Values from experiment

- RbMnBi (P4/nmm, at 4.2 K, by neutron diffraction, on a powder): direction of the moments (experimental) along c